Calculated properties

According to GGA-PBEsol, AgInTe2 [I-42d] has an average linear CTE at 300 K of 5.150 10⁻⁶/K, a macroscopic Grüneisen parameter at 300 K of 0.563, a heat capacity at 300 K under constant pressure of 97.56 J/(mol K) and an absolute entropy at 298.15 K of 189.44 J/(mol K). Experimentally, it has a linear thermal expansion coefficient of 5.5 10⁻⁶/K. At the PBEsol, harmonic level, tetragonal OsBeGe [I4mm, No. 107] (element: Ge) shows an ω_upper/ω_lower for the first phonon band gap (PBEsol, 1 if none) of 1.31, a PBEsol zero-point energy of 49.9 meV atom⁻¹, a phonon entropy at 298 K calculated with the PBEsol functional of 71.1 J/(mol K), a phonon band centre of the Ge sublattice (DFT-PBEsol) of 213 cm⁻¹, a mean force constant of Ge (PBEsol) of 214 N/m and a Ge RMS thermal displacement per Cartesian direction at 0 K from PBEsol of 0.0346 Å. According to GGA-PBEsol, tetragonal NaAlSi [P4/nmm, No. 129] (at 4 GPa) has an absolute entropy at 298.15 K of 77.61 J/(mol K). At the PET-OMat, harmonic (on a structure that the potential relaxed and DFT didn't) level, tetragonal PuMnH₈ [P4/nnc, No. 126] shows an ω_upper/ω_lower of the lowest phonon gap (MLIP, 1 if none) of 1.48, a MLIP zero-point energy E_ZPE of 166.3 meV atom⁻¹, a MLIP vibrational entropy S_vib at 298 K of 114 J/(mol K) and a harmonic phonon heat capacity at 298 K calculated with a machine-learned potential of 106 J/(mol K). According to GGA-PBEsol, 3R-CaGe₂ [R3̄m, No. 166] has a lowest optical phonon frequency at Γ (imaginary shown as negative) of 143.1 cm⁻¹, an average linear CTE at 300 K of 12.25 10⁻⁶/K, an in-plane (⊥ c) coefficient of linear thermal expansion at 300 K of 10.71 10⁻⁶/K, a CTE ∥ c at 300 K of 15.33 10⁻⁶/K, a macroscopic Grüneisen parameter at 300 K of 1.204 and a heat capacity at 300 K under constant pressure of 72.21 J/(mol K). At the PET-OMAD-S (machine-learned potential) level, Nb (at 3 GPa) shows an average linear CTE at 300 K of 8.318 10⁻⁶/K, a macroscopic Grüneisen parameter at 300 K of 1.700, a heat capacity at 300 K under constant pressure of 24.25 J/(mol K) and an absolute entropy at 298.15 K of 36.54 J/(mol K). Experimentally, Nb (A2 (bcc), Im-3m) at ambient pressure has a standard entropy of 36.55 J/(mol K) (298 K). Experimentally, Nb (Im-3m) at ambient pressure has a linear thermal expansion coefficient of 7.31 10⁻⁶/K (293 K) and a Grüneisen parameter of 1.68. Experimentally, Nb (bcc, Im-3m) at ambient pressure has a heat capacity of 24.6 J/(mol K). According to PBEsol, harmonic, orthorhombic Pb(OH)₂ [Fdd2, No. 43] has a PBEsol zero-point energy of 143.7 meV atom⁻¹, a phonon entropy at 298 K calculated with the PBEsol functional of 109.5 J/(mol K) and a harmonic C_v(298 K) from PBEsol of 77.5 J/(mol K). At the PET-OMAD-S (machine-learned potential) level, AlB2-type ScB₂ (at 15 GPa) shows a lowest optical phonon frequency at Γ (imaginary shown as negative) of 465.2 cm⁻¹, an average linear CTE at 300 K of 5.856 10⁻⁶/K, an in-plane (⊥ c) coefficient of linear thermal expansion at 300 K of 4.084 10⁻⁶/K, a CTE ∥ c at 300 K of 9.401 10⁻⁶/K, a macroscopic Grüneisen parameter at 300 K of 1.471 and a heat capacity at 300 K under constant pressure of 46.02 J/(mol K). In the lab, ScB2 (AlB2 type, P6/mmm) at ambient pressure shows a linear thermal expansion coefficient of 7.6 10⁻⁶/K (along c, 293 to 873 K, X-ray diffraction). In the lab, ScB2 (P6/mmm) at ambient pressure shows a linear thermal expansion coefficient of 7.1 10⁻⁶/K (293 to 873 K, average over directions). According to r2SCAN, quasi-harmonic to first order, at constant pressure, with the electrons' part, if any, SrCdSbH [P4/nmm] has a heat capacity at constant pressure at 300 K (r2SCAN) of 84.4 J/(mol K). According to r2SCAN, harmonic, rhombohedral BaNb₂O₃(PO₄)₂ [R32, No. 155] has a high-to-low edge ratio of the lowest-lying vibrational band gap at the r2SCAN level (1 if no gap opens) of 1.03, a r2SCAN ZPE of 82.4 meV atom⁻¹ and a r²SCAN-calculated S_vib at 298 K of 304 J/(mol K). At the r2SCAN with the coupling to phonons level, hexagonal LaRh₃B₂ [P6/mmm, No. 191] shows an electronic specific heat coefficient γ calculated with r2SCAN of 12.85 mJ/(mol K²). Experimentally, LaRh3B2 (P6/mmm) has a Sommerfeld coefficient of 11.82 mJ/(mol K²) (from the heat capacity, on a polycrystal). At the PBEsol, harmonic level, tetragonal K₂AgAsSe₄ [I4̄2m, No. 121] (element: Ag) shows an ω_upper/ω_lower for the first phonon band gap (PBEsol, 1 if none) of 1.16, a PBEsol zero-point energy of 22.2 meV atom⁻¹, a phonon entropy at 298 K calculated with the PBEsol functional of 354.4 J/(mol K), a phonon band centre of the Ag sublattice (DFT-PBEsol) of 65 cm⁻¹, a mean force constant of Ag (PBEsol) of 40 N/m and an Ag RMS thermal displacement per Cartesian direction at 0 K from PBEsol of 0.0614 Å.